RuIrGaSi in F-43m | DFT-r2SCAN | shear modulus: 93.3 GPa | Young's modulus: 250 GPa | ν: 0.34 | crystallographic density D_x: 12.4 g/cm3 | bulk modulus of elasticity: 262 GPa | A^U: 0.91
trigonal CsSc2S3 in P-3m1, trigonal | r2SCAN+rVV10 | shear modulus: 42 GPa | Young's modulus: 104 GPa
orthorhombic TaMnSi in Pnma, orthorhombic | DFT-r2SCAN | shear modulus: 131 GPa | Young's modulus: 326 GPa | ν: 0.24 | crystallographic density D_x: 10.5 g/cm3 | bulk modulus of elasticity: 210 GPa | A^U: 0.56
orthorhombic SrCaPdPt in Amm2, orthorhombic | DFT-r2SCAN | shear modulus: 24.8 GPa | Young's modulus: 64.4 GPa | ν: 0.30 | crystallographic density D_x: 7.18 g/cm3 | bulk modulus of elasticity: 52.6 GPa | A^U: 0.27
tetragonal Sr2MgZn3Ga4 in P-4m2, tetragonal | DFT-r2SCAN | shear modulus: 34.7 GPa | Young's modulus: 86.0 GPa | ν: 0.24 | crystallographic density D_x: 5.33 g/cm3 | bulk modulus of elasticity: 54.4 GPa | A^U: 0.19
rhombohedral Mg3Pd3Ga in R-3m, rhombohedral | DFT-r2SCAN | shear modulus: 29.9 GPa | Young's modulus: 81.3 GPa | ν: 0.36 | crystallographic density D_x: 6.41 g/cm3 | bulk modulus of elasticity: 96.2 GPa | A^U: 1.6
orthorhombic Hf3GaC in Cmcm, orthorhombic | DFT-r2SCAN | shear modulus: 111 GPa | Young's modulus: 269 GPa
orthorhombic Sr2SnSi2 in Cmmm, orthorhombic | DFT-r2SCAN | shear modulus: 31.9 GPa | Young's modulus: 78.1 GPa | ν: 0.22 | crystallographic density D_x: 4.30 g/cm3 | bulk modulus of elasticity: 46.5 GPa | A^U: 0.30
Ru3Ga in C2/m | DFT-r2SCAN | shear modulus: 130 GPa | Young's modulus: 335 GPa
monoclinic CePO4 in P21/c, monoclinic | r2SCAN+U | shear modulus: 55.3 GPa | Young's modulus: 144 GPa | ν: 0.30 | crystallographic density D_x: 5.16 g/cm3 | bulk modulus of elasticity: 117 GPa | A^U: 0.53; vs experiment: shear modulus 58 GPa (polycrystal), Young's modulus 150 GPa (polycrystal), density 5.22 g/cm³ (monazite), bulk modulus 121 GPa (polycrystal)
orthorhombic LiBN in Immm, orthorhombic | r2SCAN+rVV10 | shear modulus: 52 GPa | Young's modulus: 135 GPa
orthorhombic VPO4 in Cmcm, orthorhombic | r2SCAN+U | shear modulus: 69.0 GPa | Young's modulus: 173 GPa | ν: 0.26 | crystallographic density D_x: 3.75 g/cm3 | bulk modulus of elasticity: 109 GPa | A^U: 0.63
monoclinic Ca2Rh in C2/m, monoclinic | DFT-r2SCAN | shear modulus: 16.6 GPa | Young's modulus: 43.2 GPa | ν: 0.31 | crystallographic density D_x: 3.79 g/cm3 | bulk modulus of elasticity: 35.2 GPa | A^U: 1.2
tetragonal Pd13Hg3 in I4/mmm, tetragonal | DFT-r2SCAN | shear modulus: 44 GPa | Young's modulus: 122 GPa
tetragonal Ba3SrMg2 in P4mm, tetragonal | DFT-r2SCAN | shear modulus: 9.8 GPa | Young's modulus: 23.5 GPa | ν: 0.20 | crystallographic density D_x: 3.10 g/cm3 | bulk modulus of elasticity: 13.2 GPa | A^U: 0.28
triclinic La3Re2O9 in P-1, triclinic | DFT-r2SCAN | shear modulus: 61.5 GPa | Young's modulus: 162 GPa | ν: 0.31 | crystallographic density D_x: 7.95 g/cm3 | bulk modulus of elasticity: 143 GPa | A^U: 0.17